Calculated properties

1. cubic ordered AlSb₀.₇₅As₀.₂₅ (P4̄3m, no. 215): DFT (LDA) estimated Vickers hardness (empirical correlation) 5.188 GPa, longitudinal wave velocity of the polycrystalline aggregate 4.992 km s⁻¹, transverse wave speed cT in a polycrystalline solid 2.844 km s⁻¹, Debye temperature from elastic constants 314.6 K
2. HfWN2O2 (Pc), (010) surface, 15.1 Å film: DFT (PBEsol) calculated minimum direct band gap 1.631 eV
3. tetragonal ordered Ga₀.₂₅Al₀.₇₅N (P4̄m2, no. 115), +3% strain along the [001] axis, no transverse cell relaxation: DFT (PBEsol) E_strained − E_unstrained 8.183 meV atom⁻¹, applied uniaxial stress (σ > 0 for tension) 8.256 GPa
4. HfBeAs (P4/nmm): DFT (r2SCAN) net magnetization 0.00 μB/atom
5. wurtzite CdSe (P63mc), at 2 GPa: bond-order (force field) cell volume per atom 26.7 A^3/atom; vs expt.: CdSe (P63mc) at ambient pressure: volume 28.05 Å³/atom (diffraction)
6. triclinic Te₇O₁₂F₄ (P1, no. 1): r2SCAN, of the electrons alone, at long wavelengths birefringence magnitude 0.070, n 2.066
7. rhombohedral KNbO3 (R3m): DFT (PBEsol) cell volume per atom 12.8 A^3/atom; vs expt.: KNbO3 (P4mm): volume 12.98 Å³/atom (diffraction)
8. cubic cesium thallium fluoride CsTlF₃ (Fm3̄m, no. 225): DFT (r2SCAN) theoretical density 5.96 g/cm3, energy above the lowest-energy combination of other phases -15 meV atom⁻¹, cohesive energy Ec 3.52 eV per atom
9. ZnTe, doped with 10^16.7 cm⁻³ Cu, grown at 900 °C with anion share 0.75: HSE (33% exact exchange) defect energies in mass action common logarithm of the number of holes per cubic centimeter 17.36, log10 of the solubility limit in cm⁻³ 21.49, chemical-potential supersaturation -1.42 eV
10. defect chalcopyrite cadmium gallium telluride: r2SCANh calculated electronic band gap 2.11 eV
11. potassium chloride, 4 GPa: PET-OMAD-S (machine-learned potential) (remark: without LO-TO splitting) highest optical phonon frequency at Γ 192 cm⁻¹; vs expt.: KCl (Fm-3m) at ambient pressure: highest zone-centre phonon 145.4 cm⁻¹
12. rhombohedral intermetallic Mg₆Co₇ (R3̄m, no. 166): DFT (PBE) cell volume per atom 14.4 A^3/atom